First-principles data

Q: What does r2SCAN+rVV10 with HSE06 band edges give for I-42d ZnSnP2(100) on P-4m2 InGaP2(001) [zincblende (100)], fit 2 (remark: not checked against measurements)?
A: The VBO (ZnSnP2 relative to InGaP2) is 0.06 eV and the CBO (ZnSnP2 relative to InGaP2) is -0.01 eV.

Q: What does r2SCAN+rVV10 give for Ca2MgSb2 (No. 36)?
A: The hole mass parallel to the c-axis is 0.19 m_e, the m*h,b is 0.81 m_e and the hole effective mass along [100] is 0.99 m_e.

Q: What does DFT-HSE06 give for ordered Ba0.5Sr0.5Se0.75Te0.25 (No. 47) (+1% (001) biaxial strain)?
A: The volume per atom is 36.1 Å³/atom.

Q: What does r2SCAN+rVV10 give for SrMgSbI (R-3m)?
A: The NN Mg–Sb separation is 2.87 Å and the NN Sr–I separation is 3.27 Å.

Q: What does r2SCAN+rVV10 give for Sr2CaBr6 (P42/mnm)?
A: The theoretical band gap is 5.08 eV.

Task: estimate the DFT-r2SCAN result for BeCaO5Y2 (No. 14).
Answer: high-frequency dielectric constant ε∞ (r2SCAN) 4.08

Task: estimate the DFT-r2SCAN result for the (10-11) BaGdO2 surface (No. 166) (top layer a half layer of Gd, then O).
Answer: mean in-plane tensile surface stress 0.5 N/m

Task: estimate the DFT-r2SCAN result for BaGaLa (No. 129).
Answer: absorptive part ε2 of the interband dielectric function averaged from 800 to 2500 nm 29

Task: estimate the r2SCAN, with independent particles result for Al8Fe5 (No. 217) (gap: HSE06).
Answer: thickness for OD 3 at 193 nm 39 nm, film refractive index at 193 nm 1.38 and k_film(193 nm) 2.79

Task: estimate the DFT-PBEsol result for CdLaAu2Zn2 (P-3m1) (+0.75% uniaxial strain along [11-20]).
Answer: electronic density of states near the Fermi level (within about 0.2 eV) 0.542 states/eV per atom, strain-induced change in total energy 0.423 meV/atom and uniaxial tensile stress (negative in compression) 0.760 GPa

Task: estimate the r2SCAN+rVV10 result for Cs2HgTe (No. 225).
Answer: VB1–VB2 splitting 0.05 eV

Q: What does DFT-r2SCAN give for GeIrU (No. 62)?
A: The bulk modulus K is 155 GPa.

Q: What does r2SCAN+D3(BJ) give for As2Se3 (C2/m) (remark: doubtful)?
A: The hole effective mass (harmonic mean over directions) is 0.273 m_e.

Task: estimate the DFT-r2SCAN result for Ca2Hf7O16 (R-3).
Answer: volume per atom 12.1 Å³/atom
In experiments on it, the volume is 12.21 Å³/atom (diffraction).

Task: estimate the DFT-r2SCAN result for thiospinel CoRh2S4 (No. 227).
Answer: conduction-band effective mass 1.00 m_e

Task: estimate the GFN1-xTB (tight binding) result for AsIn6P4Sb (No. 6).
Answer: volume per atom 27.9 Å³/atom

Q: What does r2SCAN+rVV10 give for BiSnSr (No. 8)?
A: The absorption cross section per unit volume of a small sphere in water from 400 to 700 nm is 12 μm²/μm³ and the absorption cross section per unit volume of a small sphere in water from 700 to 1350 nm is 3.8 μm²/μm³.

Q: What does DFT-r2SCAN give for AlLa8 (No. 139)?
A: The shear modulus of elasticity is 12.7 GPa, the Young's modulus is 33.1 GPa, the Poisson's ratio is 0.30, the mass density is 6.16 g/cm³, the bulk modulus is 27.5 GPa and the universal anisotropy is 2.0.

Task: estimate the r2SCAN+rVV10 result for potassium chloride (100) (Fm-3m) on indium oxide (100) (Ia-3).
Answer: shortest interatomic distance across the interface 2.49 Å

Task: estimate the DFT-r2SCAN result for Ca2Au2O3 (Cmme).
Answer: net spin moment 0.00 μB per atom

Task: estimate the r2SCAN+SOC result for conduction electrons in AgZnPO4 (silver zinc phosphate) (No. 14).
Answer: Seebeck coefficient at 900 K and a carrier concentration of 1e+18 cm⁻³ -544 μV K⁻¹, Seebeck coefficient at 900 K and a carrier concentration of 1e+19 cm⁻³ -348 μV K⁻¹ and Seebeck coefficient at 900 K and a carrier concentration of 1e+20 cm⁻³ -165 μV K⁻¹

Q: What does r2SCAN+rVV10 with HSE06 band edges give for a Bi vacancy in Ba4Bi2O (No. 107) (2a position (0, 0, 0.53), optimal growth conditions for forming this defect)?
A: The formation energy at the VBM for charge state +3 is -0.43 eV, the formation energy at the VBM for charge state +2 is -0.99 eV, the formation energy at the VBM for charge state +1 is -0.36 eV and the formation energy at the VBM for charge state 0 is 0.70 eV.

Task: estimate the r2SCAN+rVV10 result for the SrO-ended strontium titanate (001) (cubic perovskite type)–titanium nitride (001) interface (remark: the interface didn't stay intact).
Answer: interface spacing 2.21 Å

Q: What does DFT-r2SCAN give for BaSr2CaTe4 (P2/m) (-0.5% biaxial strain in the (100) plane)?
A: The static dielectric constant is 11.8.